{"compound": "RbCrIO6", "space_group": "C2, #5", "method": "r2SCAN", "energy above hull [meV/atom]": 67, "cohesive energy [eV/atom]": 3.77, "density [g/cm³]": 4.20, "formation energy with spin-orbit coupling [eV/atom]": -1.252}
{"compound": "K2TlAgBr4", "space_group": "Cmcm, #63", "method": "r2SCAN+rVV10", "calculated least direct gap with spin-orbit coupling [eV]": 3.27}
{"compound": "MoB", "space_group": "Pnma, #62", "expt.": "MoB (I41/amd): formation enthalpy -104 kJ/mol (at 298 K)", "method": "SCAN+rVV10", "formation energy [eV/atom]": -0.43}
{"compound": "CaAg2O4", "space_group": "I4_1/a, #88", "method": "r2SCAN", "distance to the next valence band [eV]": 0.00}
{"compound": "bcc Mo(111) grown on rhombohedral Bi2Te3(0001)", "method": "r2SCAN+rVV10", "shortest distance across [Å]": 2.80}
{"compound": "CdInPS", "space_group": "R3m, #160", "method": "HSE06", "calculated least direct gap [eV]": 1.53, "calculated band gap with spin-orbit coupling [eV]": 1.48, "density [g/cm³]": 4.70, "energy above competing phases [meV/atom]": 14}
{"compound": "VZn", "space_group": "P2_1/m, #11", "method": "HSE06", "remark": "without LO-TO splitting", "highest zone-center phonon [cm-1]": 284}
{"compound": "BaCu2SiTe4", "space_group": "I222, #23", "system": "electron transport", "method": "HSE06+SOC", "highest power factor over relaxation time (300 K) [×10¹⁰ W/(m K² s)]": 2.4, "highest power factor over relaxation time (600 K) [×10¹⁰ W/(m K² s)]": 6.3, "highest power factor over relaxation time (900 K) [×10¹⁰ W/(m K² s)]": 11}
{"compound": "Mn2VSe4", "space_group": "C2/m, #12", "system": "temperature: 300 K", "method": "r2SCAN", "remark": "metallic, and in good metals electrons carry most of the heat; the lattice part leaves out scattering by electrons, so may be too high", "lattice thermal conductivity (a) [W/(m K)]": 2.2, "lattice thermal conductivity (b) [W/(m K)]": 2.7, "lattice thermal conductivity (c) [W/(m K)]": 2.0}
{"compound": "La2O2ICl", "space_group": "P4mm", "method": "r2SCAN shifted to the HSE06 gap+SOC", "refractive index at long wavelengths": 2.03, "electronic permittivity": 4.12, "refractive index at 589 nm": 2.08, "birefringence at long wavelengths": 0.046, "birefringence at 589 nm": 0.048, "Abbe number": 32}
{"compound": "Ni6ZnIn", "space_group": "P4/mmm, #123", "method": "r2SCAN", "states at the Fermi level [per eV per atom]": 0.63}
{"compound": "TaZr2SiC4", "space_group": "P3m1, #156", "system": "at 4.5 gigapascals", "method": "PBEsol", "calculated band gap [eV]": 0.00}
{"compound": "VCoRu2", "space_group": "P4/mmm, #123", "method": "r2SCAN", "unscreened plasma energy of free electrons [eV]": 5.53, "least unscreened plasma energy over polarisations [eV]": 4.82, "lowest plasmon [eV]": 11.95, "plasmonic quality −ε1/ε2 at 633 nm": 0.20, "sunlight absorbed by an opaque piece [%]": 28, "daylight through a 10 nm film [%]": 7}
{"compound": "NaCu6InO8", "space_group": "Pm-3, #200", "method": "r2SCAN+U", "energy above hull [meV/atom]": 64, "density [g/cm³]": 6.42}
{"compound": "YNb(PO4)2(SO4)", "space_group": "Cc", "method": "r2SCAN", "energy above hull [meV/atom]": 42, "cohesive energy [eV/atom]": 5.74, "density [g/cm³]": 2.95}
{"compound": "β-TeO3", "system": "(11-20) in-plane biaxial strain of -4.5%", "method": "PBEsol", "lowest optical phonon at the zone centre (negative if imaginary) [cm⁻¹]": 192.4, "mean electronic relative permittivity": 5.131, "long-wavelength refractive index (mean over directions)": 2.265}
{"compound": "CaAgScF6", "space_group": "P4_2nm, #102", "system": "electron transport", "method": "r2SCAN+SOC", "highest power factor over relaxation time (600 K) [×10¹⁰ W/(m K² s)]": 9.5, "highest power factor over relaxation time (900 K) [×10¹⁰ W/(m K² s)]": 16}
{"compound": "RuRhPt2", "space_group": "P4/mmm", "method": "LDA", "density of states within about 0.2 eV of the Fermi level [states/eV per atom]": 1.473, "mean Fermi velocity [10⁵ m/s]": 3.621}
{"compound": "PmSmTb2N4", "space_group": "P2/m", "method": "r2SCAN", "remark": "4f levels left out", "energy above hull [meV/atom]": 9, "density [g/cm³]": 8.87}
{"compound": "BaInP", "space_group": "Pnma, #62", "method": "r2SCAN+rVV10", "volume [Å³/atom]": 29.9}
{"compound": "Cu2MgCdO4", "space_group": "C2/m", "method": "r2SCAN", "formation energy [eV/atom]": -1.36}
{"compound": "Bi2ZnF12", "space_group": "P-1", "method": "r2SCAN+rVV10 shifted to the HSE06 gap", "refractive index at long wavelengths": 1.64, "electronic permittivity": 2.69, "refractive index at 589 nm": 1.67, "birefringence at long wavelengths": 0.014, "birefringence at 589 nm": 0.014, "Abbe number": 29}
{"compound": "VPt3S2Se6", "space_group": "Pm, #6", "system": "nanosheet, layer count 2", "method": "rVV10", "cleavage energy [J/m2]": 0.50}
{"compound": "BaCu3O4", "space_group": "Cmmm, #65", "system": "uniaxial strain ∥ [001]: +1.5%", "expt.": "unstrained BaCu3O4 (Cmmm): volume 14.97 Å³/atom (diffraction)", "method": "r2SCAN", "volume [Å³/atom]": 15.1}
{"compound": "Cu2O3", "space_group": "R-3c, #167", "method": "r2SCAN+U", "volume [Å³/atom]": 9.4}
{"compound": "BaSr2O3(100) slab", "space_group": "Immm, #71", "system": "slab thickness = 5.5 Å", "method": "r2SCAN+D4", "surface energy [J/m2]": 1.37}
{"compound": "Ba3La2UN6", "space_group": "C2/m", "method": "r2SCAN", "electrons per atom (filled shells, U 6d)": 2.1, "band centre from the valence band top (filled shells, U 6d) [eV]": -2.37, "electrons per atom (filled shells, U 5f)": 2.6, "band centre from the valence band top (filled shells, U 5f) [eV]": -1.24, "electrons per atom (filled shells, N 2p)": 4.1, "band centre from the valence band top (filled shells, N 2p) [eV]": -1.52}
{"compound": "BaNi2HfO6", "space_group": "Cm", "method": "r2SCAN+U", "calculated band gap [eV]": 0.41}
{"compound": "Ba2Ru7O18", "space_group": "P-1, #2", "system": "neutral vacant Ba site, Ba-rich growth conditions", "method": "r2SCAN", "formation energy [eV]": 8.35}
{"compound": "AgGa3As2Se2", "space_group": "P-4m2, #115", "system": "(110) in-plane biaxial strain of +2.4%", "method": "LDA", "remark": "without LO-TO splitting", "highest zone-center phonon [cm-1]": 277}
{"compound": "Sc4Ir2ZnGa", "space_group": "R-3m", "method": "r2SCAN", "formation energy [eV/atom]": -0.83}
{"compound": "HfO2", "space_group": "Pca21", "system": "Y on Hf's site next to interstitial H", "method": "r2SCAN", "transition level above valence band (+1/0) [eV]": -0.13, "transition level above valence band (0/-2) [eV]": 3.24}